Calculated properties

With r2SCAN, we obtain for Mg3POBr (R3m) an atomic volume of 18.1 Å^3/atom.
With HSE06+D3, we obtain for AgHg2Te2I (Imm2) an atomic volume of 33.9 Å^3/atom.
With PBEsol, we obtain for wurtzite indium phosphide an atomic volume of 25.4 Å^3/atom. When InP (F-43m) is measured, the volume is 25.27 Å³/atom (diffraction).
With r2SCAN+rVV10, we obtain for Cs2AgI (Fm-3m) an atomic volume of 44.6 Å^3/atom.
Calculations on zinc silicon nitride (R-3m) (ε_biax = +2% in the (11-20) plane) with PET-OMat-S (machine-learned potential) yield an atomic volume of 9.1 Å^3/atom.
With PBEsol, we obtain for CrB-type nickel monoboride (ε_biax = +1% in the (001) plane) an atomic volume of 7.9 Å^3/atom. In the lab, unstrained NiB (Cmcm) shows a volume of 8.02 Å³/atom (diffraction).
With PBEsol, we obtain for body-centered cubic vanadium (P = 3 GPa) an atomic volume of 12.8 Å^3/atom. Experiment gives V (Im-3m) at ambient pressure a volume of 13.88 Å³/atom (diffraction).
With r2SCAN, we obtain for NaLi2S (P-3m1) an atomic volume of 21.7 Å^3/atom.
Calculations on CuAuSn2 (P-3m1) with r2SCAN yield an atomic volume of 20.7 Å^3/atom.
Calculations on AuCu3-type ThSn3 with r2SCAN yield an atomic volume of 26.7 Å^3/atom. Experiment gives it a volume of 26.31 Å³/atom (diffraction).
With r2SCAN, we obtain for ReIrB4 (P-6m2) an atomic volume of 9.2 Å^3/atom.
With r2SCAN+rVV10, we obtain for AgI (I4/mmm) an atomic volume of 30.6 Å^3/atom. As measured, AgI (P6mm) has a volume of 34.45 Å³/atom (diffraction).
With PBEsol, we obtain for zinc oxide (ε_biax = +1.2% in the (0001) plane) an atomic volume of 11.9 Å^3/atom. Experiment gives unstrained ZnO (P63mc) a volume of 11.90 Å³/atom (298 K, diffraction).
With r2SCAN, we obtain for GaCrF6 (R-3) an atomic volume of 11.6 Å^3/atom.
Calculations on HfTa2IrGe (P4/nmm) with PBE yield an atomic volume of 17.8 Å^3/atom.
Calculations on RbGaSe2 (C2/c) with r2SCAN yield an atomic volume of 32.3 Å^3/atom.